MgCd3STe3 (P3m1, #156), (11-20) surface plane, slab thickness = 8.9 Å by HSE06 → calculated smallest direct gap 2.559 eV
Pt3TeS2Se3 (Cm, #8), uniaxial [010] strain of -2% by HSE12s → calculated smallest direct gap 0.970 eV
CaMg2Bi2 (P-3m1, #164), under biaxial strain of +1.5% in the (0001) plane, other dimensions fixed by SCAN0 → calculated smallest direct gap 1.503 eV
Sr2SiGeH12 (R-3m, #166), under biaxial strain of +2.4% in the (0001) plane, other dimensions fixed by HSE06 → calculated smallest direct gap 3.133 eV, energy relative to the unstrained cell 2.656 meV/atom, mean in-plane stress, positive in tension 1.851 GPa
K2CN2 (I4/mmm, #139) by HSE06 → calculated smallest direct gap 3.216 eV
wurtzite AlP (P63mc) by HSE06 → calculated smallest direct gap 3.244 eV [experiment: AlP (cubic, F-43m): smallest direct gap 3.6 eV (4.2 K, at Γ point)]
α-GeSe (Pnma, #62), -1.5% (001) biaxial strain by LDA → calculated smallest direct gap 0.800 eV [experiment: unstrained GeSe (Pnma): smallest direct gap 1.15 eV (single crystal, room-temperature absorption)]
Mg2Zn2S3Se (P3m1), +1% uniaxial strain along [11-20] by r2SCAN → calculated smallest direct gap 2.414 eV
Rb2Mg2SbBi (P4mm) by HSE06 → calculated smallest direct gap 1.363 eV
Zn2SiO4-V (Imma, #74), +1.5% (001) biaxial strain by HSE06 → calculated smallest direct gap 4.287 eV, energy relative to the unstrained cell 3.503 meV/atom, mean in-plane stress, positive in tension 3.763 GPa [experiment: unstrained Zn2SiO4 (willemite, R-3): band gap 5.4 eV]
C4HN5 (P2_1/c, #14), +2.4% (010) biaxial strain by DD-r²SCANH → calculated smallest direct gap 7.063 eV
BaCN2 (R-3m, #166) by LC-ωPBE → calculated smallest direct gap 10.37 eV
Mg4CdZnS6 (P2/m), at 2 GPa by HSE06 → calculated smallest direct gap 2.801 eV, hole mass (harmonic mean over directions) 0.750 m_e
GaAlSb2 (Pca2_1, #29), (100) surface plane, slab thickness = 15.0 Å by HSE06 → calculated smallest direct gap 0.806 eV
Ba2Al2O5 (P4/mmm) by DD-PBE0 → calculated smallest direct gap 3.331 eV
Cs2ZrCl6 (P-3m1, #164) by HSE12+SOC → calculated smallest direct gap 5.511 eV, shear modulus (Hill average) 4.33 GPa, Young's modulus (Hill average) 11.28 GPa, elastic constant C11 23.47 GPa, elastic constant C12 7.63 GPa, elastic constant C13 3.65 GPa [experiment: Cs2ZrCl6 (Fm-3m): optical gap 4.77 eV (nanostructure, UV-visible absorption onset)]
Ga2AlSb3 (I-4m2, #119), uniaxial [100] strain of +1.2% by GLLB-SC → calculated smallest direct gap 0.674 eV
LiAgGa2Se3Te (P1, #1), at the lattice parameters of LiAgAl2Se3Te by r2SCAN → calculated smallest direct gap 1.704 eV
Li2ZnBr2I2 (P1, #1) by r²SCANh → calculated smallest direct gap 4.613 eV
TiAuIn (F-43m, #216), +1% (001) biaxial strain by r²SCAN0 → calculated smallest direct gap 1.870 eV
SnZnO2 (Pm, #6), (010) surface plane, slab thickness = 8.5 Å by vdW-DF2 → calculated smallest direct gap 1.358 eV
ScGaAlN3 (Imm2, #44), -3% (001) biaxial strain by HSE06 → calculated smallest direct gap 2.834 eV
Rb3BAs2 (C2/c, #15), under +5.4% shear between [001] and [010] by HSE06 → calculated smallest direct gap 2.382 eV
Ga6BAs7 (R3m, #160), at the lattice parameters of Al6BAs7 by HSE06 → calculated smallest direct gap 0.639 eV
SrPbHf2O6 (Imm2, #44) by HSE06 → calculated smallest direct gap 4.859 eV
SrGeF6 (Fm-3m), -2.4% biaxial strain in the (111) plane by PBEsol → calculated smallest direct gap 6.320 eV
BaAsO3 (R3m, #160) by RS-DDH → calculated smallest direct gap 4.129 eV
KTlO (C2/m, #12), +1.6% axial strain along [100] at fixed cross-section by r2SCAN → calculated smallest direct gap 2.057 eV
elpasolite (NaK2AlF6) by r²SCAN0 → calculated smallest direct gap 10.97 eV
LiGaSe2 (P-4m2) by LDA → calculated smallest direct gap 1.142 eV [experiment: LiGaSe2 (Pna21): band gap 3.66 eV (at 80 K, from the optical absorption edge, on a single crystal)]
InNbO4 (Pnc2, #30), +2.4% (001) biaxial strain by HSE06 → calculated smallest direct gap 4.659 eV
GaS (R-3m, #166), uniaxial [0001] strain of -1.5% by HSE06+D3(BJ) → calculated smallest direct gap 2.506 eV [experiment: GaS (3-layer polytype, R-3m): band gap 2.55 eV (film, room-temperature photoluminescence)]